Computed values

hexagonal Nb2Ti3BP3 (space group P63/mcm, hexagonal) was studied in a learned potential, quasi-harmonic to first order, at constant pressure, on a structure that the potential relaxed and DFT didn't, where its constant-pressure heat capacity at room temperature from a machine-learning potential equals 194.4 J/(mol K). Within PET-OMAD-S (machine-learned potential), rhombohedral MgCaGe2O6 (space group R-3, rhombohedral) is found to have a lowest zone-center optical phonon frequency (negative if imaginary) of 150.2 1/cm, an average linear CTE at room temperature of 6.202 10⁻⁶/K, an in-plane (⊥ c) coefficient of linear thermal expansion at room temperature of 6.978 10⁻⁶/K, a linear thermal expansion coefficient parallel to the c axis at room temperature of 4.652 10⁻⁶/K, a Grüneisen constant γ at room temperature of 0.796 and a heat capacity at room temperature under constant pressure of 185.2 J/(mol K). calcium oxide (CaO) was studied in DFT-PBEsol, where its average linear CTE at room temperature equals 11.90 10⁻⁶/K, its Grüneisen constant γ at room temperature equals 1.602, its heat capacity at room temperature under constant pressure equals 42.90 J/(mol K) and its entropy (298.15 K) equals 40.18 J/(mol K). In the lab, it shows a linear thermal expansion coefficient of 13 10⁻⁶/K (ceramic, 293 to 1273 K), a Grüneisen parameter of 1.31, a heat capacity of 42.2 J/(mol K) (300 K) and a standard entropy of 38 J/(mol K) (298 K). cubic YGdH3 (space group Fd-3m, cubic) was studied in PET-OMat, harmonic (on a structure that the potential relaxed and DFT didn't), where its upper-to-lower edge frequency ratio of the lowest phonon band gap (machine-learning potential, 1 if no gap) equals 1.08, its vibrational zero-point energy calculated with a machine learning force field equals 122.6 meV per atom, its vibrational entropy at 298 K from a machine-learning potential equals 84.0 J/(mol K) and its harmonic heat capacity at 298 K by a learned potential equals 62.0 J/(mol K). tetragonal HfBa2O4 (space group I4/mmm, tetragonal) was studied in PET-OMAD-S (machine-learned potential), where its lowest zone-center optical phonon frequency (negative if imaginary) equals 90.00 1/cm, its average linear CTE at room temperature equals 9.394 10⁻⁶/K, its Grüneisen constant γ at room temperature equals 1.462, its heat capacity at room temperature under constant pressure equals 153.58 J/(mol K) and its entropy (298.15 K) equals 206.36 J/(mol K). cubic AlB3N4 (space group P-43m, cubic) was studied in DFT-PBEsol, where its average linear CTE at room temperature equals 2.612 10⁻⁶/K, its Grüneisen constant γ at room temperature equals 0.947, its heat capacity at room temperature under constant pressure equals 88.08 J/(mol K) and its entropy (298.15 K) equals 44.608 J/(mol K). Within PET-OMAD-S (machine-learned potential), NaCl-type yttrium monosulfide (YS) is found to have an average linear CTE at room temperature of 11.42 10⁻⁶/K, a Grüneisen constant γ at room temperature of 1.769, a heat capacity at room temperature under constant pressure of 46.42 J/(mol K) and an entropy (298.15 K) of 59.56 J/(mol K). CuAu-ordered In0.5Ga0.5P (space group P-4m2, tetragonal) was studied in DFT-PBEsol, where its average linear CTE at room temperature equals 4.844 10⁻⁶/K, its Grüneisen constant γ at room temperature equals 0.663, its heat capacity at room temperature under constant pressure equals 44.66 J/(mol K) and its entropy (298.15 K) equals 58.78 J/(mol K).